| Formula | Space group | Method | Formation energy per atom [eV per atom] | lab value |
|---|---|---|---|---|
| In2O5Sr2 | P4/mmm | MACE-MPA-0 (machine-learned potential) | -2.2 | - |
| C2O2Ti3 | R-3m | r2SCAN+rVV10 | -1.9 | - |
| Pt5AlGa | P4/mmm | PET-OMat-S (machine-learned potential) | -0.5 | - |
| Cs2SrBr4 | Cmce | r2SCAN+rVV10 | -2.2 | - |
| NbPdGe | I4/mmm | MACE-MPA-0 (machine-learned potential) | -0.4 | - |
| Ga3BP4 | Cm | PBEsol | -0.2 | - |
| KHgScBr6 | P-31c | r2SCAN+rVV10 | -1.5 | - |
| Al2Y3 | I4/mcm | r²SCAN | -0.4 | Al2Y3 (P42/mnm): formation enthalpy -234.4 kJ/mol, or -0.4859 eV/atom (Calvet calorimetry) |